Computed values

r²SCAN with HSE06 band edges predicts that the point defect O(Br) in Bi1 Br1 O2 Sr1 (Cmcm) (in the growth limit that most favours this defect) has a formation energy for EF in the middle of the band gap of 1.41 eV. hybrid DFT (HSE06) predicts that Sn2PtSe6 (P-3m1) (on the lattice of Sn2PtS6) has a calculated lowest direct bandgap of 1.548 eV. r²SCAN+rVV10 predicts that C5H8Cl3MnNO (P21/c) has a CBM effective mass of 16.00 m0. hybrid DFT (HSE06) predicts that Al1 As3 In3 Sb1 (Pmm2) (external pressure of 0.5 GPa) has a maximum first-shell bond length around arsenic of 2.666 Å and a change in cell volume of -0.853 %. DFT (r2SCAN) predicts that the point defect V(Sn)⁰ in Cu2 Sn2 Sr1 (C2/m) (μ_Sn at the Sn-rich limit) has a formation energy before relaxation of 2.05 eV and a total moment difference (final − initial) of 0.0 μ_B. QSGW gives In1 O6 Y3 (R-3) a calculated band gap of 7.07 eV. In experiments on Y1.5In0.5O3 (alloy, Ia-3), the band gap is 4.7 eV (film, UV-vis transmission). r²SCAN+rVV10 gives Rb6AlSb3 (P21/m) a mean atoms-in-molecules (AIM) basin volume for Rb of 31.6 Å3, a mean atoms-in-molecules (AIM) basin volume for Al of 16.1 Å3 and a mean atoms-in-molecules (AIM) basin volume for Sb of 63.7 Å3. DFT (r2SCAN) predicts that Ag1 Al2 Ga1 Zn1 (P21/m) has a ρλ product along the least favorable axis of 14.5 ×10⁻¹⁶ Ω m². r²SCAN+U shifted to the HSE06 gap gives Al1 At1 Ni1 O6 (P42nm) a calculated offset of the absorption onset above the band gap of 0.33 eV, a photon energy at which the direct absorption coefficient reaches 10 μm⁻¹ of 1.92 eV, an absorption coefficient at 589 nm from direct transitions of 21 per μm and a maximum theoretical PV efficiency for a 0.5-micrometer-thick absorber (direct absorption only) of 22.7 %. r²SCAN+U predicts that O5 Sr2 Ti2 (Cc) has an enthalpy of formation of -3.17 eV per atom. PET-OMAD-S (machine-learned potential) gives Hf1 K2 Pb1 Te4 (P2/m) (external pressure of 1.5 GPa) a lowest zone-center optical phonon frequency (negative if imaginary) of 33.79 cm^-1. r²SCAN+DMFT at 600 K with a fixed double counting, paramagnetic gives B4 Mn2 Mo1 (Immm) a DMFT-calculated electronic gap of the paramagnet of 0.0 eV, a maximum instantaneous local moment along a single axis (DMFT) of 2.26 μ_B and a long-lived local magnetic moment (DMFT) of 1.33 μ_B.